With r²SCAN, we obtain for LiZr2Ta3N6 (space group P63/mcm) a mean atomic volume of 10.7 Å³/atom.
Calculations on CsCl-type RuV (-1% biaxial strain in the (111) plane) with PET-OMAD-S (machine-learned potential) yield a mean atomic volume of 13.0 Å³/atom. When unstrained RuV (Pm-3m) is measured, the volume is 13.37 Å³/atom (diffraction).
Calculations on InGaTe2I2 (space group P1) with optPBE-vdW yield a mean atomic volume of 39.7 Å³/atom.
With r²SCAN, we obtain for Zr5Ge3 (space group No. 193) a mean atomic volume of 19.9 Å³/atom.
Calculations on W3AlGaO12 (space group No. 198) with r²SCAN yield a mean atomic volume of 16.8 Å³/atom.
Calculations on a disordered solid solution of Ge0.625V0.375O2 (space group No. 136) with r²SCAN+U yield a mean atomic volume of 9.5 Å³/atom.
With HSE, we obtain for InRh2Mn (space group No. 123) (-2% biaxial strain in the (001) plane) a mean atomic volume of 15.1 Å³/atom.
With EAM (force field), we obtain for Co3AgAu3 (space group I4mm) a mean atomic volume of 14.4 Å³/atom.
Calculations on GaCdSbS (space group No. 160) with r²SCAN yield a mean atomic volume of 27.2 Å³/atom.
With BEEF-vdW, we obtain for Ba4S3O (space group No. 215) a mean atomic volume of 38.9 Å³/atom.
Calculations on alpha-Bi2Pd (space group No. 12) with r²SCAN yield a mean atomic volume of 25.7 Å³/atom. In experiments on it, the volume is 24.95 Å³/atom (diffraction).
Calculations on AlZn3Pt4Y2 (space group No. 115) with r²SCAN yield a mean atomic volume of 18.1 Å³/atom.